Simulation summary

crystal	symmetry	system	method	remark	result	experiment
rutile-type PdF2	-	neutral missing Pd atom, palladium chemical potential at its upper limit	r²SCAN	-	E_f 2.16 eV	-
intermetallic Pd4Zn5Al	C2/m	-	r²SCAN	-	number of electrons in occupied 4d states per Pd atom 9.5; occupied Pd 4d band center relative to the Fermi level -3.50 eV; number of electrons in occupied 3d states per Zn atom 10; occupied Zn 3d band center relative to the Fermi level -7.67 eV; number of electrons in occupied 3p states per Al atom 2.8; occupied Al 3p band center relative to the Fermi level -3.92 eV	-
GaAlSb2 (gallium aluminum antimonide)	P-4m2	-	HSE	-	theoretical bandgap energy 1.10 eV	-
Ag5PdF8	I-4	-	r²SCAN	-	E_VBM − E_VBM(opposite spin) 0.17 eV; opposite-spin conduction band edge above the CBM 1.03 eV	-
K2RuH6 (potassium ruthenium hydride)	P-3m1	-	GGA-PBEsol	-	median ħω of optical transitions 5.290 eV	-
MgO2	Pa-3	holes	r2SCAN + SOC	-	thermopower S with 1e+18 carriers/cm³ at 900 K 884 μV/K; thermopower S with 1e+19 carriers/cm³ at 900 K 686 μV/K; thermopower S with 1e+20 carriers/cm³ at 900 K 488 μV/K; thermopower S with 1e+21 carriers/cm³ at 900 K 290 μV/K	-
ScRu4ZnGa2	P4/mmm	-	r²SCAN	metallic, and in good metals electrons carry most of the heat	ratio of bulk modulus to shear modulus 2.27; vl 5.65 km/s; transverse acoustic velocity 2.98 km/s; average sound velocity 3.33 km/s; Debye characteristic temperature 410 K; amorphous limit of the lattice thermal conductivity 1.1 W m-1 K-1	-
B	Pnnm	at a temperature of 600 K	r²SCAN	-	κ_lat (a axis) 22 W m-1 K-1; lattice contribution to the b-axis thermal conductivity 15 W m-1 K-1; lattice part of the thermal conductivity along c 11 W m-1 K-1	-
Ba3Si2B6O16	P-1	at a temperature of 300 K	r²SCAN	-	percentage ratio of third-order to harmonic forces under classical thermal sampling 12; percentage of the inverse lifetime of heat-carrying phonons due to four-phonon collisions 10; tunnelling contribution as a percentage of thermal conductivity 11	-
Ba2PdAgAl6	R-3m	-	r²SCAN	-	imaginary part of the interband dielectric function at 0.5 eV 26; imaginary part of the interband dielectric function at 0.75 eV 29; imaginary part of the interband dielectric function at 1 eV 35; imaginary part of the interband dielectric function at 1.25 eV 36; imaginary part of the interband dielectric function at 1.5 eV 26; imaginary part of the interband dielectric function at 2 eV 24	-
Ti3SnO8 (titanium tin oxide)	Immm	neutral missing Ti atom, Wyckoff position 4f at (0.25, 0.5, 0), in the Ti-rich limit	r²SCAN	-	defect formation energy (no ionic relaxation) 17.69 eV; total magnetic moment change ΔM 2 Bohr magnetons	-
MnRu2As	Fm-3m	-	GGA-PBEsol	-	density of states within about 0.2 eV of the Fermi energy 0.615 states/eV per atom; ⟨vF⟩ 3.219 10⁵ m/s; DOS spin polarization near EF 92.11 %; G_Hill 101.6 GPa; VRH-averaged elastic modulus E 267.7 GPa; elastic stiffness c11 363.6 GPa	-
Fm-3m SrTe(100) on P41212 TeO2(101)	-	-	r2SCAN+rVV10	-	work of separation per unit area 0.697 J m-2; shortest nearest-neighbour distance across the interface 2.49 Å; interface dipole -0.0171 eV	-
K3CrH7 (potassium chromium hydride)	Fmm2	-	r²SCAN	-	magnetic moment 0.00 μB per atom	-
beta-MoO3	P21/c	(102) surface, ending in O over MoO, from the bulk band edges	r²SCAN	-	E_vac − E_CBM 6.35 eV	MoO3 (Pnma): surface electron affinity = 6.4 eV
SrCuTeF	P4/nmm	Te vacancy	HSE	further charges may be stable	trap level Et − Ev (+2/0) 0.40 eV; trap depth Ec − Et (+2/0) 2.14 eV; acceptor ionization energy (0/−1) 1.86 eV; trap depth Ec − Et (0/−1) 0.68 eV; trap level Et − Ev (−1/−2) 2.05 eV; trap depth Ec − Et (−1/−2) 0.50 eV	-
HfZr5N4	C2/m	-	r²SCAN	-	volume 14.5 Å³/atom	-
Nb2O5 (niobium oxide)	P-1	-	HISS	-	theoretical widest DOS gap near the Fermi level EF 4.598 eV; theoretical highest occupied to lowest unoccupied eigenvalue gap 4.598 eV	Nb2O5 (orthorhombic T-phase, Pbam): band gap = 3.42 eV (powder, UV-vis spectroscopy)
LuVF7 (lutetium vanadium fluoride)	P21/m	-	r2SCAN+U	-	volume 13.8 Å³/atom	-
AlAs0.1875P0.8125/AlP on Al0.75Ga0.25P(001)	-	-	HSE06 + SOC	-	conduction band offset of the second layer with respect to the first layer -0.00465 eV; valence band offset of the first layer with respect to the second layer 0.175 eV; theoretical band gap of the first layer 2.07 eV; theoretical band gap of the second layer 2.24 eV	-
Y2ZnAl	P4/mmm	-	GGA-PBEsol	-	E_form -0.41 eV atom⁻¹	-
intermetallic Ta6NbPt	Amm2	-	r²SCAN	-	NN Ta–Nb separation 2.80 Å; Ta–Ta nearest-neighbor distance 2.80 Å; NN Ta–Pt separation 2.81 Å	-
CaRhAsF	P4/nmm	-	r²SCAN	-	Ca 3d partial density of states at the Fermi level per eV per Ca atom 0.18; Rh 4d partial density of states at the Fermi level per eV per Rh atom 0.97; As 4s partial density of states at the Fermi level per eV per As atom 0.002; As 4p partial density of states at the Fermi level per eV per As atom 0.50; F 2p partial density of states at the Fermi level per eV per F atom 0.014	-
C3H2Cl3N3	P21/c	-	r2SCAN + SOC	-	band gap Eg including spin-orbit coupling (r2SCAN) 3.73 eV	-
intermetallic MgHfCu4	F-43m	-	r²SCAN	metallic, and in good metals electrons carry most of the heat	ratio of bulk modulus to shear modulus 2.02; vl 4.97 km/s; transverse acoustic velocity 2.71 km/s; average sound velocity 3.03 km/s; Debye characteristic temperature 373 K; amorphous limit of the lattice thermal conductivity 0.99 W m-1 K-1	-
intermetallic HfNb2Mo3	Amm2	-	r2SCAN+SOC	-	volume 17.2 Å³/atom	-
Cs2LiSbCl6	Fm-3m	-	r²SCAN	-	volume 29.0 Å³/atom	-
Li2PuMo2O10 (lithium plutonium molybdenum oxide)	P-1	-	r²SCAN	-	E_form -2.37 eV atom⁻¹	-
LiSm2OsO6 (lithium samarium osmium oxide)	P21/c	(010)-oriented surface, terminated by O over O, from the bulk band edges	HSE	4f levels left out	surface ionisation energy 6.30 eV	-
AlSiSe	R-3m	CB electrons	HSE06 + SOC	-	(S²σ/τ)_max at room temperature 12 ×10¹⁰ W/(m K² s); (S²σ/τ)_max at T = 600 K 31 ×10¹⁰ W/(m K² s); (S²σ/τ)_max at T = 900 K 52 ×10¹⁰ W/(m K² s)	-
ScB2(0001) (P6/mmm) on AlN(0001)A (P63mc)	-	-	r2SCAN+rVV10	this method failed a lab check: work of separation	work of separation per unit area 3.98 J m-2	-
InAsO4	I41/amd	-	r²SCAN	-	isochoric specific heat capacity (298 K) 0.434 J/(g K)	-